DFT results

Task: estimate the DFT (r2SCAN) result for LiV3O8 (P21/m, No. 11).
Answer: electron m* (∥ b) 0.88 m0 and me* (23° from [101]) 41 m0

Q: What does PBEsol+D3 give for AgSO4 (I-4, No. 82) (remark: doubtful: it includes the strain energy of another functional's geometry)?
A: The enthalpy of formation is -0.97 eV/atom.

Task: estimate the vdW-DF-C09 result for Ti5S4Se6 (C2/m, No. 12) (C2/m-type order, 53% pairs of dissimilar atoms) (remark: doubtful: it includes the strain energy of another functional's geometry).
Answer: enthalpy of formation -1.42 eV/atom

Task: estimate the isotropic Eliashberg theory in r2SCAN result for VSi2 (F222) (spin-orbit: if heavy).
Answer: superconducting critical temperature Tc (isotropic Migdal–Eliashberg, r2SCAN, with any spin–orbit coupling correction) 0.0 K

Q: What does hybrid DFT (HSE06) give for Cu2SiS3 (Cmc21)?
A: The theoretical direct gap Eg^dir is 2.63 eV and the theoretical Eg (with SOC) is 2.37 eV.
Experimentally, Cu2SiS3 (Cc) has a band gap of 2.56 eV (powder). Experimentally, Cu2SiS3 (phase not stated) has a band gap of 2.56 eV.

Task: estimate the PET-MAD-S 1.6 (machine-learned potential) result for SnGe3Te8 (P-4, No. 81) (remark: doubtful: it relaxed to a cell whose proportions differ from the given one's by over 8%).
Answer: lowest zone-center optical phonon frequency (negative if imaginary) 29.31 1/cm

Task: estimate the r2SCAN with HSE06 band edges result for W substituting for C in 3C-SiC (remark: further charges may be stable).
Answer: (+1/+2) charge transition level above the VBM 1.23 eV and (+1/+2) charge transition level below the CBM 1.00 eV

Q: What does DFT (r2SCAN) give for ScPdAl3 (Pnma, No. 62)?
A: The color coordinate L* is 77, the color coordinate a* is 2, the CIE b* is -2 and the chroma in the CIE L*a*b* colour space is 3.

Q: What does mBEEF give for YIn3 (I4/mmm, No. 139)?
A: The volume is 25.0 Å³/atom.
In experiments on YIn3 (Pm-3m), the volume is 24.33 Å³/atom (diffraction).

Q: What does r2SCAN shifted to the HSE06 gap give for SrLaAgS3 (Pnma, No. 62)?
A: The refractive index n along [100] at λ = 589 nm is 2.64, the refractive index for 589 nm light polarised parallel to the b-axis is 2.63 and the c-axis refractive index at 589 nm is 2.64.

Task: estimate the hybrid DFT (HSE06) result for Sc3BSe6 (Cmc21, No. 36).
Answer: theoretical band-gap energy 1.91 eV

Task: estimate the DFT (r2SCAN) result for In substituting for Mg in MgZrCo4 (F-43m, No. 216) (substitution level 1/4).
Answer: DOS near EF (about ±0.4 eV) 0.891 states/eV per atom, DOS spin polarization near EF -48.65 % and maximum local spin moment 1.698 μ_B

Q: What does AM05 give for FePd5Sb (P4/mmm, No. 123) (-2.25% uniaxial deformation along [110])?
A: The magnetic moment per atom is 0.00 μB per atom.

Task: estimate the DFT (r2SCAN) result for Mg3MnN4 (Pmn21).
Answer: resistivity–mean free path product along the worst axis 96.1 ×10⁻¹⁶ Ω m² and spin polarization P of the electric current 100 %

Q: What does DFT (r2SCAN) give for RuSbPo (P21/c, No. 14)?
A: The enthalpy of formation is -0.16 eV/atom.

Task: estimate the r2SCAN with spin–orbit coupling result for ZrMnSi (Pnma, No. 62).
Answer: μ_orb of Zr (spins ∥ a) -0.004 μ_B